Calculations on TiZr₅ in P6̄2m, No. 189 with PBEsol, quasi-harmonic to first order, at constant pressure, with the electrons' part, if any yield a C_p at 300 K (PBEsol) of 149.4 J/(mol K).

With GGA-PBEsol, we obtain for hexagonal close-packed yttrium (Y) a lowest optical phonon frequency at Γ (imaginary shown as negative) of 89.57 1/cm, an orientation-averaged linear thermal expansion coefficient α_L(300 K) of 7.252 ×10⁻⁶ K⁻¹, a mode-averaged Grüneisen parameter at T = 300 K of 0.675, a C_p(300 K) of 25.75 J/(mol K) and an entropy at 298.15 K of 44.47 J/(mol K). As measured, it has a linear thermal expansion coefficient of 10.8 10⁻⁶/K (hexagonal), a Grüneisen parameter of 1, a heat capacity of 6.57 cal/(mol K) (323 K) and a standard entropy of 44.4 J/(mol K) (298.15 K, evaluated compilation).

Calculations on ZnLaSbO in P4/nmm, No. 129 (element: Sb) with a learned potential, harmonic, at constant volume, on a structure that the potential relaxed and DFT didn't yield a harmonic heat capacity at 298 K by a learned potential of 91.6 J/(mol K).

With GGA-PBEsol, we obtain for CaMg2C3N6 in C2/m a mean electronic dielectric constant ε_∞ of 3.441, an orientation-averaged linear thermal expansion coefficient α_L(300 K) of 10.72 ×10⁻⁶ K⁻¹, a mode-averaged Grüneisen parameter at T = 300 K of 1.172, a C_p(300 K) of 201.0 J/(mol K), an entropy at 298.15 K of 186.0 J/(mol K) and an isotropically averaged refractive index n(λ → ∞) of 1.855.

Calculations on LiTaH4 in R-3m (element: H) with PET-MAD, harmonic, at constant volume, on a structure that the potential relaxed and DFT didn't yield a harmonic heat capacity at 298 K by a learned potential of 61.2 J/(mol K).

Calculations on 4H diamond (C) in P63/mmc with PET-OMAD-S (machine-learned potential) yield a lowest optical phonon frequency at Γ (imaginary shown as negative) of 377.7 1/cm, an orientation-averaged linear thermal expansion coefficient α_L(300 K) of 1.170 ×10⁻⁶ K⁻¹, an α_⊥c(300 K) of 1.143 ×10⁻⁶ K⁻¹, a CTE ∥ c at 300 K of 1.224 ×10⁻⁶ K⁻¹, a mode-averaged Grüneisen parameter at T = 300 K of 0.771 and a C_p(300 K) of 6.584 J/(mol K). Experimentally, C (diamond, Fd-3m) has a linear thermal expansion coefficient of 1 10⁻⁶/K (298 K), a Grüneisen parameter of 1.1 (derived from expansion, compressibility and heat capacity) and a heat capacity of 6.1 J/(mol K) (298.15 K). Experimentally, C (graphite, P63/mmc) has a linear thermal expansion coefficient of 1 10⁻⁶/K (single crystal, in the basal plane, average coefficient) and a linear thermal expansion coefficient of 28.3 10⁻⁶/K (single crystal, along c, 288 to 1073 K).

With PBEsol, harmonic, we obtain for OsV₃ in Fm3̄m, No. 225 a ratio of upper to lower edge frequency of the lowest phonon band gap (PBEsol, 1 if no gap) of 1.24, a zero-point vibrational energy calculated with PBEsol of 44.2 meV/atom, a vibrational contribution to the entropy at T = 298 K from DFT-PBEsol of 97.6 J/(mol K) and a vibrational heat capacity at 298 K from PBEsol harmonic phonon calculations of 88.8 J/(mol K).

With PBEsol, harmonic, we obtain for Bi₂AgKS₄ in R3̄m, No. 166 a vibrational contribution to the entropy at T = 298 K from DFT-PBEsol of 319.2 J/(mol K), a lowest phonon frequency at cell-doubling q-points (PBEsol, negative if imaginary) of 17 1/cm, a highest Γ-point phonon frequency without LO-TO splitting (PBEsol) of 256 1/cm, an average phonon frequency (PBEsol) of 134 1/cm, a zero-point vibrational energy calculated with PBEsol of 24.9 meV/atom and a ratio of upper to lower edge frequency of the lowest phonon band gap (PBEsol, 1 if no gap) of 1.